Calculated properties

Within r²SCAN, LaTiO3 [No. 12] is found to have a lattice constant a of 13.19 Å, a b of 3.883 Å, a c of 5.896 Å, a crystal density of 5.169 g/cm³, a mean NN distance of 2.023 Å and an angle between the a and c axes of the conventional cell of 92.76 degrees.

Tl6SI4 [No. 128] was studied in r2SCAN-L, where its lattice constant a equals 9.380 Å and its c equals 9.840 Å. Experiment gives Tl6SI4 (P4/mnc) a = 9.176, c = 9.588 Å (293 K, diffraction).

In2SbTe [P4/mmm] was studied in r²SCAN, where its lattice constant a equals 4.353 Å, its c equals 6.126 Å, its crystal density equals 6.853 g/cm³ and its mean NN distance equals 3.063 Å.

Within r²SCAN, MoRuIrO6 [P3m1] is found to have a lattice constant a of 3.481 Å and a c of 8.306 Å.